Calculated properties

crystal, symmetry, functional, thermal expansion at 300 K (a) [ppm/K], thermal expansion at 300 K (b) [ppm/K], thermal expansion at 300 K (c) [ppm/K], measured
BaSF, C2/m, DFT-r2SCAN, 19.4, 18.6, 16.8, -
BeSiAsP, Cc, DFT-r2SCAN, 5.0, 5.0, 4.9, -
B1 Co2, I4/mcm, DFT-r2SCAN, 13.9, 13.9, 0.8, -
orthorhombic LaInO3, Pnma, DFT-r2SCAN, 3.1, 8.6, 11.6, "linear thermal expansion coefficient 8.4 10⁻⁶/K (polycrystal, 300 to 1100 K, quartz dilatometer)"
Cu3AsSe4, I-42m, DFT-r2SCAN, 11.5, 11.5, 11.4, -